First-principles data

According to GGA-PBEsol, TiTaSi2 (space group P4/mmm) has a lowest zone-center optical phonon frequency (negative if imaginary) of 76.50 cm-1, a 300 K lattice-scattering resistivity in the basal plane of 47.57 μΩ cm, a phonon-limited electrical resistivity ρc at room temperature of 42.18 μΩ cm, an e-ph coupling constant of 0.772 and an electron mean free path at room temperature of 2.693 nm.

At the r²SCAN level, IrTiSr2O6 (space group C2/m, #12) shows a density ρ of 7.04 g cm⁻³, an energy above the convex hull of competing phases of -8 meV atom⁻¹, a cohesive energy (E_coh) of 5.90 eV atom⁻¹ and a total density of states (TDOS) at EF of 0.28 per eV per atom.

According to GGA-PBEsol, B2NP (space group P3m1, #156) ((0001) biaxial strain, ε = -0.75%) (remark: without LO-TO splitting) has a highest Γ-point phonon frequency of 956 cm-1.

At the r²SCAN level, Ni2NbLiSb2 (space group I-42d, #122) shows a magnetic moment of 0.00 μB/atom.

According to r²SCAN, Sr3Nb6Si4O26 (space group Pmn21) has a volume of 13.6 A^3/atom.

At the r2SCAN+U level, Fe3CoLi4O8 (space group R-3m, #166) shows a formation energy from the elements of -1.85 eV atom⁻¹.

At the r2SCANh level, Hf3Ba2O8 (space group I-4m2, #119) shows a calculated Eg of 4.83 eV.

According to optB86b-vdW, SnHgF8 (space group P-1, #2) has a formation energy from the elements of -1.67 eV atom⁻¹.

At the r²SCAN level, TlCs3Cl4 (space group R3m, #160) shows a formation energy from the elements of -1.97 eV atom⁻¹.

According to phonons alone in PBEsol, at 300 K, Be2CuNi2Si (space group P-3m1, #164) has an electron mean free path at room temperature of 10.5 nm.

According to LDA, CaF2-type nickel disilicide (under uniaxial strain of -1.6% in the [001] direction) (remark: without LO-TO splitting) has a highest Γ-point phonon frequency of 353 cm-1.

At the the Bethe-Salpeter equation (on r2SCAN's bands) level, BeLiCsCl4 (space group I-4, #82) (gap: G0W0) shows a Bethe-Salpeter binding energy Eb of the first singlet exciton of 1.182 eV, an E(first bright exciton) − E(S1) of 0.000 meV, an energy of the first non-dark singlet exciton relative to the lowest singlet of 0.000 meV, a total oscillator strength f_tot of the first bright exciton of 0.46 per nm³, an oscillator strength of the first bright exciton along its strongest polarization direction of 0.7 per nm³ and an E(S1) − E(T1) of 180.6 meV.

According to r2SCAN+rVV10, from the Fermi surface, Hf2BCl2 (space group R-3m) has an average Drude plasma frequency of 2.82 eV.

At the r²SCAN level, Ni2ScAs2 (space group I4/mmm, #139) shows a B0 of 129 GPa.

At the GGA-PBE level, brownmillerite-type In2Sr2O5 (under uniaxial strain of +0.8% in the [100] direction) shows a conduction-band effective mass of 0.28 m_e.

At the GGA-PBE level, RuBa2 (space group P-3m1, #164) shows a formation energy from the elements of 0.54 eV atom⁻¹.

At the r²SCAN level, AgAl3 (space group P4/mmm, #123) shows a stiffness matrix element C13 of 54.83 GPa, a stiffness matrix element C33 of 174.3 GPa, a stiffness matrix element C44 of 44.56 GPa, a direction-averaged Drude plasma frequency of 9.433 eV, an ωp (basal plane) of 10.14 eV and a bare c-axis plasma frequency ωp,c of 7.835 eV.

At the r²SCAN level, Ba2IBrF2 (space group P4mm, #99) shows a formation energy from the elements of -3.31 eV atom⁻¹.

At the r²SCAN level, Hf6C (space group P-31m, #162) shows a density ρ of 12.74 g cm⁻³, an energy above the convex hull of competing phases of 42 meV atom⁻¹, a cohesive energy (E_coh) of 6.82 eV atom⁻¹ and a total density of states (TDOS) at EF of 0.53 per eV per atom.

According to PBEsol+DMFT at 600 K, paramagnetic, perovskite rubidium manganese fluoride (double counting: following, kelvin: 600) has a PM-phase electronic gap within DMFT of 6.3 eV, a DMFT long-time local moment along one axis in the paramagnetic state, maximum over sites of 4.9 μB and a largest equal-time local moment along one axis in DMFT of 4.92 μB.

According to linear response in PBEsol, Au2SrBaSb2 (space group P-6m2, #187) has a λep of 0.17.

According to GGA-PBE, GaLi (space group Fd-3m, #227) ((001) biaxial strain, ε = -1%) has a volume of 15.5 A^3/atom. Experimentally, unstrained GaLi (Fd-3m) has a volume of 14.67 Å³/atom (diffraction).

At the GGA-PBEsol level, AlBe2AgS4 (space group R3m, #160) shows a volume of 16.0 A^3/atom.

According to r2SCAN+U, V2MnO5 (space group C2/c, #15) has a site magnetic moment (max.) of 4.17 μB.

According to rSCAN, cubic FeVSb has a volume of 15.9 A^3/atom.

At the HSE level, SnPbS2 (space group Pmc21, #26) shows a calculated Eg of 1.18 eV. In experiments on SnPbS2 (Pnma), the optical gap is 1.05 eV.

According to G0W0@r2SCAN (with r2SCAN's spin-orbit coupling added), SnCaN2 (space group R-3m, #166) has a calculated Eg^dir (G0W0+SOC) of 2.84 eV and a lowest direct bandgap relative to the fundamental bandgap (one-shot GW with spin-orbit interaction) of 0.00 eV.

At the GGA-PBE level, PdLiO6Cl (space group P312, #149) shows a density ρ of 4.176 g cm⁻³, a mean distance to the closest neighbouring atom of 1.804 angstrom, an a of 4.877 angstrom, a c of 4.726 angstrom and a mean distance d_avg of the 6 nearest atoms from the Pd site of 1.988 angstrom.

At the GGA-PBEsol level, hcp Hf (space group P63/mmc) (+2% biaxial strain in the (0001) plane, other dimensions held) shows a 300 K lattice-scattering resistivity in the basal plane of 31.99 μΩ cm, a phonon-limited electrical resistivity ρc at room temperature of 31.45 μΩ cm, an e-ph coupling constant of 0.435 and an electron mean free path at room temperature of 4.727 nm. In experiments on unstrained Hf (P63/mmc), the electron–phonon coupling constant is 0.34 (by McMillan's formula, from Tc and Debye temperature, mu* = 0.13). In experiments on unstrained Hf (hexagonal, P63/mmc), the resistivity is 32 μΩ cm (single crystal, in the basal plane, 273 K) and the resistivity is 32.7 μΩ cm (single crystal, along c, 273 K).

According to GGA-PBEsol, TiTaAl2 (space group Pmmm) has a lowest zone-center optical phonon frequency (negative if imaginary) of 91.89 cm-1, an e-ph coupling constant of 0.461 and an electron mean free path at room temperature of 6.362 nm.

According to VASP (PBEsol with hybrid band edges), WSe2 grown at 1100 °C (anion share 0.55) with Nb at a doping level of 10^20.7 cm⁻³ has a log₁₀(p/cm⁻³) of 20.70, an acceptor transition level relative to the VBM of 0.139 eV, a common logarithm of the solubility per cubic centimeter of 20.86 and a supersaturation of the dopant of -0.107 eV.

According to GGA-PBE, IrSc3C4 (space group Immm, #71) has a volume of 11.7 A^3/atom. When IrSc3C4 (C2/m) is measured, the volume is 11.57 Å³/atom (diffraction).